Cu2InBSe4 (I-4), electrons; HSE06 + SOC; maximum power factor divided by relaxation time at 300 K with a Seebeck coefficient magnitude of at least 100 μV/K: 1.5 ×10¹⁰ W/(m K² s); maximum power factor divided by relaxation time at 600 K with a Seebeck coefficient magnitude of at least 100 μV/K: 4.1 ×10¹⁰ W/(m K² s); maximum power factor divided by relaxation time at 900 K with a Seebeck coefficient magnitude of at least 100 μV/K: 11 ×10¹⁰ W/(m K² s)
Ge<sub>2</sub>SeS<sub>3</sub> (Cm, #8); r2SCAN+rVV10 shifted to the HSE06 gap; refractive index in the long-wavelength limit: 2.25; ion-clamped dielectric constant: 5.08; n at 589 nm: 2.36; Δn (long-wavelength limit): 0.320; birefringence value (Δn) at λ = 589 nm: 0.355; Abbe's number: 16
MoFeGe (F-43m, #216); HSE06 hybrid DFT; ion-clamped dielectric constant: 27.5; refractive index (RI): 5.25; birefringence: 0.000; sub-bandgap reflectance: 0.462; optical polarizability: 9.32 Å³ per formula unit
AgIn(SO4)2 (C2/m), F on O's site, site 4i at 0.27 0 0.11, in the growth that favours it most; r2SCAN with HSE06 band edges; defect formation energy at mid-gap: 1.52 eV
trippkeite copper(II) metaarsenite; PBE0; unit cell dimension a: 8.856 Å; c lattice constant: 5.561 Å [experimental value: a = 8.592, c = 5.573 Å (diffraction)]
NiPd4In5 (P4/mmm); r2SCAN meta-GGA; ratio of the second-largest to the largest principal plasma energy: 1; fraction of incident solar radiation absorbed by a flat surface: 33 %; visible light transmission (VLT) at 10 nm film thickness: 40 %; Q<sub>LSP</sub> (−ε′/ε″) at 633 nm: 0.22; reflectivity R(λ = 633 nm): 45 %; polarization-dependent reflectance difference (633 nm): 1 points
Mg<sub>2</sub>Cd<sub>3</sub>Se<sub>5</sub> (I-4m2, #119), native Se interstitial; r2SCAN+rVV10 with HSE06 band edges; unpaired electron number in the q = +2 state: 0.00; unpaired electron number in the q = +1 state: 1; unpaired electron number in the q = 0 state: 0.00
BaCr<sub>10</sub>O<sub>15</sub> (Cmce, #64); r2SCAN meta-GGA; Weiss temperature θ<sub>W</sub>: -206 K
TlDy<sub>2</sub>CuS<sub>4</sub> (Cmcm, #63); r2SCAN shifted to the HSE06 gap (remark: 4f levels left out); calculated offset of the absorption onset above the band gap: 0.57 eV; direct absorption onset at α = 10 μm⁻¹: 3.64 eV; direct optical absorption coefficient α at λ = 589 nm: 0.00 per μm; η<sub>max</sub> of an ideal 0.5 μm thick solar cell (direct transitions only): 8.4 %
InMo4O6 (P4/mbm); r2SCAN+U; electric field gradient V<sub>zz</sub> at In: -11.6 ×10²¹ V/m²; indium electric field gradient (EFG) asymmetry parameter: 0.08; In quadrupolar coupling magnitude: 217 MHz; frequency of the uppermost In NQR line: 36.1 MHz
K3Mn(AsO4)2 (C2/m); r2SCAN+U; electron effective mass: 3.20 m_e
LaPt<sub>10</sub>Bi (Pmmm, #47); HSE06 hybrid DFT; calculated band gap E<sub>g</sub>: 0.00 eV
CaPdAs2 (Cmcm); r2SCAN meta-GGA; Ca-3d N(E<sub>F</sub>) per eV per Ca atom: 0.11; Pd-4d N(E<sub>F</sub>) per eV per Pd atom: 0.070; As-4s N(E<sub>F</sub>) per eV per As atom: 0.031; As-4p N(E<sub>F</sub>) per eV per As atom: 0.16
RbDyO<sub>2</sub> (R-3m, #166), T = 600 K; r2SCAN meta-GGA; median phonon mean free path for heat conduction: 8.1 nm; median group velocity of heat-carrying phonons: 2.5 km s⁻¹; median phonon lifetime (heat-carrying modes): 3.5 ps
Mg<sub>2</sub>InGa (P4/mmm, #123); r2SCAN meta-GGA; wavelength of the dip in R(λ): 630 nm; reflectance R(λ<sub>dip</sub>): 67 %
Bi2MgO6 (P42/mnm), (213) surface; r2SCAN meta-GGA; surface energy σ: 1.02 J/m^2
wurtz-stannite Li<sub>2</sub>CdSiS<sub>4</sub>, P incorporated on the S sublattice; the study of a defect (r2SCAN, against HSE06's band edges); energy of formation of the defect with the Fermi energy at the gap centre, in the growth limit that favours it: 1.44 eV
MoMnCo2B2 (P21/m); r2SCAN meta-GGA; formation energy: -0.31 eV/atom
AgAsS (Pnma, #62), Bi incorporated on the As sublattice, substitution level 1/8; r2SCAN meta-GGA; energy of substitution: 0.13 eV
Ba<sub>2</sub>SrIn<sub>2</sub>As<sub>4</sub> (C2/m, #12); r2SCAN+rVV10 shifted to the HSE06 gap; index of refraction at 589 nm for light polarized 6° from the c-axis: 3.59; refractive index n along [010] at λ = 589 nm: 3.67; refractive index at 589 nm nearly parallel to a*: 3.86
La3In3AlGe2 (P-62m); r2SCAN meta-GGA; optical absorption per unit volume of a small spherical particle in water between 400 and 700 nm: 12 μm²/μm³; optical absorption per unit volume of a small spherical particle in water between 700 and 1350 nm: 4.2 μm²/μm³
ZrNbNi2Ge4 (P4mm); r2SCAN meta-GGA; Zr 4d orbital occupancy per atom: 3.2; occupied Zr 4d band center relative to the Fermi level: -2.45 eV; Nb 4d orbital occupancy per atom: 4.4; occupied Nb 4d band center relative to the Fermi level: -2.59 eV; Ni 3d orbital occupancy per atom: 8.8; occupied Ni 3d band center relative to the Fermi level: -2.37 eV
ZrO2 (P42/nmc); DFT (PBEsol); static relative permittivity: 51.7 [experimental value: static permittivity 26 (tetragonal, ceramic, 298 K, at 100 kHz)]
MgAgCl<sub>3</sub> (P-31m, #162); PET-OMat-S (machine-learned potential); lowest Γ-point phonon frequency excluding acoustic modes (imaginary reported as negative): 44.65 cm^-1